| Formula | Space group | Theory | Calculated Eg [eV] | measured |
|---|---|---|---|---|
| antiperovskite Sr₃BiN | - | DFT-HSE06 | 0.9 | band gap 0.89 eV (powder, diffuse reflectance) |
| K₄Cd₂PbSn | Amm2 | DFT-HSE06 | 0.2 | - |